Calculated properties

DFT (LDA) predicts that geikielite (MgTiO3) (R-3) has a bulk modulus of 187 GPa. In experiments on it, the bulk modulus is 161 GPa (single crystal, high-pressure single-crystal X-ray diffraction). DFT-r2SCAN gives amorphous Fe₇₀Co₂₀B₁₀ (remark: a learned potential made the glass; some cells are partly ordered) a density of 7.74 g/cm³. r2SCAN+U shifted to the HSE06 gap predicts that Br₂CeCl₄U (No. 6) has a refractive index at 589 nm (at 7° from a) of 1.91, a refractive index at 589 nm (nearly perpendicular to the ab plane) of 1.95 and a refractive index at 589 nm (nearly perpendicular to the ac plane) of 1.98. DFT-r2SCAN gives La2Mg7 (R-3m) a wavelength (dip in reflectance) of 440 nm and a reflectance (dip in reflectance) of 57 %.